Calculated properties

crystal, space group, system, observed, theory, remark, result
zircon-type TmPO4, -, -, "highest zone-centre phonon = 1065 cm⁻¹ (single crystal, 295 K, polarised Raman scattering)", r2SCAN+rVV10, without LO-TO splitting, highest-frequency Γ mode without LO–TO splitting 1075 1/cm
Pt(001) on Nb2O5(111) (B-type pentoxide structure), -, -, -, r2SCAN+rVV10, -, equilibrium interfacial distance d0 1.80 angstrom
CaMgZn2H8, "P-3, trigonal", -, -, r2SCAN shifted to the HSE06 gap, -, direct-transition absorption onset at α = 1 × 10⁴ cm⁻¹ 4.79 eV; calculated offset of the absorption onset above the band gap 0.31 eV; direct-transition absorption onset at α = 10 × 10⁴ cm⁻¹ 4.83 eV; direct contribution to the absorption coefficient at 589 nm 0.00 per μm; maximum theoretical PV efficiency for a 0.5-micrometer-thick absorber (direct absorption only) 0.0 %
Au3Sb2, "C2/c, monoclinic", 121Sb Mössbauer parameters, -, r2SCAN meta-GGA, -, isomer shift (IS) at the Sb site relative to InSb -1.59 mm/s; Sb quadrupole coupling constant 3.88 mm/s; principal component of the electric field gradient at the antimony site 8.84 ×10²¹ V/m²; electric field gradient asymmetry η at the antimony nucleus 0.98